Calculated properties

DFT-r2SCAN run on Ca2Tm3As3TeS (space group Cm), temperature: 300 finished: lattice thermal conductivity in its best direction at 300 K by the Boltzmann equation in r2SCAN = 6.22 W/(m K), mean lattice thermal conductivity with one isotope of each element at 300 K by the Boltzmann equation in r2SCAN = 4.53 W/(m K), share of the heat-carrying phonons' scattering that is by four-phonon collisions at 300 K by the Boltzmann equation in r2SCAN = 6.7 %, free path beyond which half of the heat is carried at 300 K by the Boltzmann equation in r2SCAN = 60.0 nm, lattice thermal conductivity along a at 300 K by the Boltzmann equation in r2SCAN = 3.35 W/(m K), lattice thermal conductivity along b at 300 K by the Boltzmann equation in r2SCAN = 6.22 W/(m K)
DFT-r2SCAN run on chalcopyrite BeSiN2, temperature: 300, grain: 2 finished: lattice thermal conductivity in its best direction at 300 K by the Boltzmann equation in r2SCAN = 204.78 W/(m K), mean lattice thermal conductivity with one isotope of each element at 300 K by the Boltzmann equation in r2SCAN = 187.16 W/(m K), share of the heat-carrying phonons' scattering that is by four-phonon collisions at 300 K by the Boltzmann equation in r2SCAN = 2.1 %, free path beyond which half of the heat is carried at 300 K by the Boltzmann equation in r2SCAN = 179.9 nm, lattice thermal conductivity along a at 300 K by the Boltzmann equation in r2SCAN = 166.27 W/(m K), lattice thermal conductivity along b at 300 K by the Boltzmann equation in r2SCAN = 166.27 W/(m K)
r2SCAN+rVV10 run on Tl2BaTe2 (space group R-3m) finished: lattice thermal conductivity in its best direction at 300 K by the Boltzmann equation in r2SCAN = 1.21 W/(m K)
DFT-r2SCAN run on HgBe4Te4 (space group R3m), temperature: 300 finished: lattice thermal conductivity in its best direction at 300 K by the Boltzmann equation in r2SCAN = 17.10 W/(m K), mean lattice thermal conductivity with one isotope of each element at 300 K by the Boltzmann equation in r2SCAN = 14.95 W/(m K), share of the heat-carrying phonons' scattering that is by four-phonon collisions at 300 K by the Boltzmann equation in r2SCAN = 16.6 %, free path beyond which half of the heat is carried at 300 K by the Boltzmann equation in r2SCAN = 56.1 nm, lattice thermal conductivity along a at 300 K by the Boltzmann equation in r2SCAN = 17.10 W/(m K), lattice thermal conductivity along b at 300 K by the Boltzmann equation in r2SCAN = 17.10 W/(m K)
DFT-r2SCAN run on ZrSnO4 (space group Cmmm), temperature: 300 finished: lattice thermal conductivity in its best direction at 300 K by the Boltzmann equation in r2SCAN = 39.33 W/(m K), mean lattice thermal conductivity with one isotope of each element at 300 K by the Boltzmann equation in r2SCAN = 30.30 W/(m K), share of the heat-carrying phonons' scattering that is by four-phonon collisions at 300 K by the Boltzmann equation in r2SCAN = 3.8 %, free path beyond which half of the heat is carried at 300 K by the Boltzmann equation in r2SCAN = 64.1 nm, lattice thermal conductivity along a at 300 K by the Boltzmann equation in r2SCAN = 25.35 W/(m K), lattice thermal conductivity along b at 300 K by the Boltzmann equation in r2SCAN = 23.66 W/(m K)
DFT-r2SCAN run on Cs2HgCd2Te3S (space group C2), temperature: 300 finished: lattice thermal conductivity in its best direction at 300 K by the Boltzmann equation in r2SCAN = 0.35 W/(m K), mean lattice thermal conductivity with one isotope of each element at 300 K by the Boltzmann equation in r2SCAN = 0.28 W/(m K), share of the heat-carrying phonons' scattering that is by four-phonon collisions at 300 K by the Boltzmann equation in r2SCAN = 20.0 %, free path beyond which half of the heat is carried at 300 K by the Boltzmann equation in r2SCAN = 16.8 nm, lattice thermal conductivity along a at 300 K by the Boltzmann equation in r2SCAN = 0.35 W/(m K), lattice thermal conductivity along b at 300 K by the Boltzmann equation in r2SCAN = 0.29 W/(m K)
r2SCAN+rVV10 run on NaAlSb4 (space group Pnma), temperature: 300 finished: lattice thermal conductivity in its best direction at 300 K by the Boltzmann equation in r2SCAN = 1.62 W/(m K), mean lattice thermal conductivity with one isotope of each element at 300 K by the Boltzmann equation in r2SCAN = 0.87 W/(m K), share of the heat-carrying phonons' scattering that is by four-phonon collisions at 300 K by the Boltzmann equation in r2SCAN = 19.2 %, free path beyond which half of the heat is carried at 300 K by the Boltzmann equation in r2SCAN = 9.0 nm, lattice thermal conductivity along a at 300 K by the Boltzmann equation in r2SCAN = 0.49 W/(m K), lattice thermal conductivity along b at 300 K by the Boltzmann equation in r2SCAN = 1.62 W/(m K)
DFT-r2SCAN run on ZnSc2S4 (space group Fd-3m) finished: lattice thermal conductivity in its best direction at 300 K by the Boltzmann equation in r2SCAN = 9.05 W/(m K), rise in the lattice thermal conductivity in r2SCAN at 300 K with one isotope of each element = 1.02 %
r2SCAN+rVV10 run on CuGe2P3 (space group Cc), temperature: 300 finished: lattice thermal conductivity in its best direction at 300 K by the Boltzmann equation in r2SCAN = 42.25 W/(m K), mean lattice thermal conductivity with one isotope of each element at 300 K by the Boltzmann equation in r2SCAN = 43.07 W/(m K), share of the heat-carrying phonons' scattering that is by four-phonon collisions at 300 K by the Boltzmann equation in r2SCAN = 9.2 %, free path beyond which half of the heat is carried at 300 K by the Boltzmann equation in r2SCAN = 311.6 nm, lattice thermal conductivity along a at 300 K by the Boltzmann equation in r2SCAN = 42.24 W/(m K), lattice thermal conductivity along b at 300 K by the Boltzmann equation in r2SCAN = 37.95 W/(m K) [lab value: CuGe2P3 (phase not stated): thermal conductivity 3.76 W/(m K) (300 K)]
DFT-r2SCAN run on zircon-type HfSiO4, temperature: 300 finished: lattice thermal conductivity in its best direction at 300 K by the Boltzmann equation in r2SCAN = 22.20 W/(m K), mean lattice thermal conductivity with one isotope of each element at 300 K by the Boltzmann equation in r2SCAN = 20.41 W/(m K), share of the heat-carrying phonons' scattering that is by four-phonon collisions at 300 K by the Boltzmann equation in r2SCAN = 3.3 %, free path beyond which half of the heat is carried at 300 K by the Boltzmann equation in r2SCAN = 89.3 nm, lattice thermal conductivity along a at 300 K by the Boltzmann equation in r2SCAN = 19.31 W/(m K), lattice thermal conductivity along b at 300 K by the Boltzmann equation in r2SCAN = 19.31 W/(m K) [lab value: thermal conductivity 11 W/(m K) (polycrystal, 295 K)]
r2SCAN+rVV10 run on Ag3TaTe4 (space group P-43m), temperature: 300 finished: lattice thermal conductivity in its best direction at 300 K by the Boltzmann equation in r2SCAN = 2.24 W/(m K), mean lattice thermal conductivity with one isotope of each element at 300 K by the Boltzmann equation in r2SCAN = 2.25 W/(m K), share of the heat-carrying phonons' scattering that is by four-phonon collisions at 300 K by the Boltzmann equation in r2SCAN = 32.6 %, free path beyond which half of the heat is carried at 300 K by the Boltzmann equation in r2SCAN = 88.7 nm, lattice thermal conductivity along a at 300 K by the Boltzmann equation in r2SCAN = 2.24 W/(m K), lattice thermal conductivity along b at 300 K by the Boltzmann equation in r2SCAN = 2.24 W/(m K)
DFT-r2SCAN run on Zn2VIO7 (space group Pc) finished: lattice thermal conductivity in its best direction at 300 K by the Boltzmann equation in r2SCAN = 1.97 W/(m K)